Calculated properties

## alpha-gallium(III) phosphate (space group No. 152)
DFT (r2SCAN) results
volume: 12.8 Å^3/atom
measured: volume 12.60 Å³/atom (173 K, diffraction)

## SnAsN3 (space group No. 4)
hybrid DFT (HSE06) results
enthalpy of formation: 0.54 eV/atom